Computed values

Task: estimate the r²SCAN+rVV10 result for C6H10S (C2/c, #15).
Answer: calculated Eg^dir 3.85 eV

Q: What does r²SCAN+rVV10 give for Ga3Se4 (P-1, #2)?
A: The cell volume per atom is 24.8 Å3/atom.

Task: estimate the HSE06+SOC result for conduction electrons in NASICON-type BaZr4(PO4)6 (remark: The electrons are so heavy that they may hop rather than move in bands, which the calculation assumes).
Answer: Seebeck coefficient (1e+18 cm⁻³ doping, 300 K) -693 uV/K, Seebeck coefficient (1e+19 cm⁻³ doping, 300 K) -494 uV/K, Seebeck coefficient (1e+20 cm⁻³ doping, 300 K) -297 uV/K and Seebeck coefficient (1e+21 cm⁻³ doping, 300 K) -104 uV/K

Q: What does HSE give for Ti2NiPd (P4mm, #99)?
A: The lowest Γ-point phonon frequency excluding acoustic modes (imaginary reported as negative) is 134.8 1/cm.

Task: estimate the r²SCAN result for Fe4Rh3Pd (P4/mmm, #123).
Answer: magnetic moment on the iron atom 3.39 Bohr magnetons and magnetic moment on the palladium atom 0.31 Bohr magnetons

Q: What does AM05 give for AlB2-type TaB2 (P6/mmm, #191)?
A: The cell volume per atom is 9.0 Å3/atom.
Experimentally, it has a volume of 8.81 Å³/atom (diffraction).

Q: What does DFT-LDA give for SrPt2In2 (P2_1/m, #11) (remark: doubtful: it includes the strain energy of another functional's geometry)?
A: The formation enthalpy is -0.69 eV atom⁻¹.

Task: estimate the r²SCAN and r²SCAN+rVV10 result for Sr4OBr6 (P6_3mc, #186) (remark: signs depend on the cell's orientation).
Answer: clamped-ion electro-optic coefficient r51 -0.10 pm/V, clamped-ion electro-optic coefficient r13 -0.10 pm/V and clamped-ion electro-optic coefficient r33 0.12 pm/V

Q: What does r²SCAN+rVV10 give for La4Bi2SbAs (P2/m, #10)?
A: The ε2 at 3 eV excluding the intraband (Drude) term is 11 and the ε2 at 5 eV excluding the intraband (Drude) term is 10.

Q: What does Eliashberg theory (on r²SCAN's linear response, with PBEsol's spin-orbit correction) give for ScSbSe (P4/nmm, #129)?
A: The Sommerfeld coefficient γ (r2SCAN, SOC-corrected where applicable) is 3.91 mJ/(mol K²), the anisotropic Eliashberg Tc with the r2SCAN functional (incl. SOC correction, if any) is 0.4 K, the total EPC strength is 0.32, the Tc (iso. Eliashberg, r2SCAN, incl. any SOC correction) is 0.0 K, the λep⟨(ħω)²⟩ in r²SCAN, including any correction for spin–orbit coupling is 120 meV² and the electron-phonon-coupling-weighted log-average phonon energy is 16.6 meV.

Task: estimate the r²SCAN result for Ni2CuIn3 (Cmmm, #65).
Answer: cell volume per atom 17.4 Å3/atom

Task: estimate the r²SCAN+U+rVV10 result for TlCdMnBr5 (C2/c, #15).
Answer: average Bader charge of Tl 0.73 e, average Bader charge of Cd 1.10 e, average Bader charge of Mn 1.31 e and average Bader charge of Br -0.63 e

Q: What does r²SCAN+rVV10 give for amorphous Ba40Hf30Zr30 oxide (remark: a learned potential made the glass)?
A: The harmonic specific heat at 100 K is 0.159 kJ/(kg K), the harmonic specific heat at 150 K is 0.221 kJ/(kg K), the harmonic specific heat at 200 K is 0.267 kJ/(kg K), the harmonic specific heat at 250 K is 0.300 kJ/(kg K), the harmonic specific heat at 300 K is 0.323 kJ/(kg K) and the harmonic specific heat at 400 K is 0.352 kJ/(kg K).

Task: estimate the r²SCAN+U+rVV10 result for NaTiBr4 (P2/m, #10).
Answer: magnitude of e²qQ/h at the Ti site 29.9 MHz and highest NQR transition frequency for Ti 6.40 MHz

Q: What does r²SCAN give for Ca5Ag4Ga (P4/mmm)?
A: The bulk elastic modulus is 41 GPa.

Task: estimate the r²SCAN result for SrMgSbH (P3m1, #156).
Answer: cell volume per atom 23.7 Å3/atom

Task: estimate the r²SCAN result for LaAu2Sn2 (I4/mmm).
Answer: ε2 at 3 eV excluding the intraband (Drude) term 15 and ε2 at 5 eV excluding the intraband (Drude) term 5.8

Q: What does HSE give for Ca2GaGeN (P2_1/m, #11)?
A: The calculated Eg^dir is 1.30 eV and the calculated Eg^SOC is 0.41 eV.

Task: estimate the r²SCAN result for TaMnGe (P-62m, #189) (remark: the magnetic order is undecided).
Answer: site magnetic moment (max.) 3.02 Bohr magnetons, μ_0M_s 0.21 T, abs((N_↑ − N_↓)/(N_↑ + N_↓)) at EF 22 % and energy of the lowest non-ferromagnetic order relative to the ferromagnetic state -71 meV per magnetic atom

Q: What does r²SCAN give for YFe2GeC (Cmcm, #63)?
A: The bulk elastic modulus is 136 GPa.

Q: What does r²SCAN give for La2ScZn3Ga4 (P-4m2, #115)?
A: The shear modulus is 43.2 GPa, the E is 109 GPa, the Poisson's ratio is 0.26, the mass density is 6.41 g/cc, the bulk modulus of elasticity is 74.6 GPa and the A^U is 0.16.

Task: estimate the r²SCAN+U+rVV10 result for Hg3VO2F6 (C2/m, #12).
Answer: V spin moment magnitude (with SOC) 0.79 Bohr magnetons and net spin magnetisation including spin-orbit coupling 1.00 μB per formula unit

Task: estimate the r²SCAN with HSE06 band edges result for a H(i) center in Er2HfS5 (Pnma, #62) (remark: 4f levels left out).
Answer: charge-state transition level (+/−) referenced to the VBM 1.50 eV and charge-state transition level (+/−) under the CBM 0.58 eV

Q: What does r²SCAN+rVV10 give for Pb2As2Po5 (P-3m1, #164)?
A: The ε2 at 0.5 eV excluding the intraband (Drude) term is 24, the ε2 at 0.75 eV excluding the intraband (Drude) term is 62, the ε2 at 1 eV excluding the intraband (Drude) term is 130, the ε2 at 1.25 eV excluding the intraband (Drude) term is 164, the ε2 at 1.5 eV excluding the intraband (Drude) term is 92 and the ε2 at 2 eV excluding the intraband (Drude) term is 25.